Calculated properties

Task: estimate the r2SCAN+U+rVV10 result for MoCl2 in P-1, #2.
Answer: density 3.67 g/cm³ and energy above competing phases 181 meV/atom
Measurements on MoCl2 (amorphous) find a density of 3.714 g/cm³ (298 K).

Q: What does DFT (r2SCAN) give for ZnCN2 in P3121, #152?
A: The energy of formation is -0.11 eV per atom.

Task: estimate the DFT-PBEsol result for NaCl-type SrSe (at 2 GPa) (remark: without LO-TO splitting).
Answer: top optical phonon 149 cm⁻¹
Experimentally, SrSe (Fm-3m) at ambient pressure has a zone-centre TO phonon of 141 cm⁻¹.

Task: estimate the r2SCAN+U result for NaFe(AsO4)(OH) in Cc, #9.
Answer: density 3.89 g/cm³

Q: What does DFT (r2SCAN) give for Rh8Ag4Te5 in I4/m?
A: The volume is 18.0 Å³ per atom.

Q: What does Buckingham (force field) give for TiO2 in Pnma, #62 (+2% biaxial strain in the (010) plane, other dimensions held) (remark: doubtful: it relaxed to a cell whose proportions differ from the given one's by over 8%)?
A: The energy relative to the unstrained cell is 9.393 meV/atom and the mean in-plane stress, positive in tension is 4.532 GPa.

Q: What does DFT (r2SCAN) give for Pd3PbBiS2 in R-3m, #166?
A: The density is 8.96 g/cm³, the energy above competing phases is 30 meV/atom, the cohesive energy is 3.75 eV/atom and the states at Fermi level is 0.35 per eV per atom.

Q: What does DFT (r2SCAN) give for Tl2AgCuTe2 in P4/nmm?
A: The calculated band gap is 0.44 eV.

Task: estimate the PBE electron-phonon scattering with PBE bands corrected to HSE06, in an energy-diffusion equation result for a 2H-AlGaN2 layer (20 µm, 2.8e16 cm⁻³ doping).
Answer: electrons' drift velocity at breakdown 0.823 10⁷ cm/s

Task: estimate the BLYP+D3(BJ) result for ilmenite-type MgGeO3 in R-3.
Answer: calculated band gap 3.35 eV
Experiment gives MgGeO3 (Pbca) an optical gap of 5.68 eV (polycrystal, 295 K, diffuse reflectance).

Task: estimate the hybrid DFT (HSE06) result for Na2LiAl2P3 in C2221, #20.
Answer: calculated band gap 1.50 eV

Task: estimate the PBE+D3(BJ) result for AlLuO3 in P3m1, #156.
Answer: hole mass (harmonic mean over directions) 1.276 m_e

Task: estimate the r2SCAN+rVV10 result for VNBr2 in C2/m.
Answer: net moment 0.00 μB per atom

Q: What does DFT (r2SCAN) give for CaGa2O4 in P21/m, #11?
A: The energy above competing phases is 19 meV/atom.

Task: estimate the r2SCAN+rVV10 result for Ba2P7Cl in P21/m.
Answer: density 3.47 g/cm³, energy above competing phases -12 meV/atom and cohesive energy 4.06 eV/atom

Q: What does r2SCAN+rVV10 give for CdI2-type ZrTe2?
A: The mean absorption of a small sphere in water from 700 to 1350 nm is 4.3 μm² per μm³ and the mean absorption of a small sphere in water from 400 to 700 nm is 17.5 μm² per μm³.

Q: What does r2SCAN+rVV10 give for CaSn(BO3)2 in R-3, #148?
A: The lowest optical vibration at Γ is 169 cm⁻¹ and the highest vibration at Γ, with the longitudinal shift is 1401 cm⁻¹.

Q: What does r2SCAN give for BP containing 10^19.6 Be atoms/cm³, grown at 1100 °C and anion richness 0 (0 = anion-poor, 1 = anion-rich)?
A: The log10 of the holes per cm³ is 19.60, the acceptor level is 0.0727 eV and the supersaturation is 0.122 eV.

Q: What does r2SCAN+rVV10 with independent particles and r2SCAN+rVV10's gap give for Zn3BeTe4 in R3m, #160?
A: The electronic permittivity by independent particles is 7.85 and the spread of the onset of absorption between polarisations is 0.12 eV.

Task: estimate the PBEsol with the coupling to phonons result for La2PI in R-3m, #166.
Answer: Sommerfeld coefficient γ 5.35 mJ/(mol K²)

Task: estimate the PBE+D3(BJ) result for a freestanding sheet of ZrSeTe in P3m1, #156 (2 layers).
Answer: cleavage energy 0.51 J/m²

Q: What does DFT (r2SCAN) give for chalcopyrite CuAlS2 in I-42d?
A: The density is 3.50 g/cm³, the energy above competing phases is -62 meV/atom and the cohesive energy is 4.32 eV/atom.
In experiments on it, the density is 3.47 g/cm³ (chalcopyrite).

Q: What does DFT-PBEsol give for LiNiSb in R-3m, #166 (wavelength: 633, thickness: 10)?
A: The least plasma energy over polarisations is 4.16 eV, the reflectance at 633 nm is 57 %, the plasmonic quality −ε1/ε2 at 633 nm is 0.60, the lightness L* is 78, the redness a* is -2 and the yellowness b* is 12.

Q: What does DFT-PBE give for NbC2 in P6/mmm, #191 (on the lattice of NbB2)?
A: The density of states within about 0.2 eV of the Fermi level is 0.520 states/eV per atom and the mean Fermi velocity is 7.468 10⁵ m/s.